r2SCAN+U ΔSCF, scaled to measurement run on K2LiYH6 (Fm-3m) finished: estimated position of the lowest-energy 4f–5d absorption of trivalent cerium = 2.11 eV
PBEsol ΔSCF, scaled to measurement run on B2 S4 Sr1 (R3̄) finished: estimated position of the lowest-energy 4f–5d absorption of trivalent cerium = 3.13 eV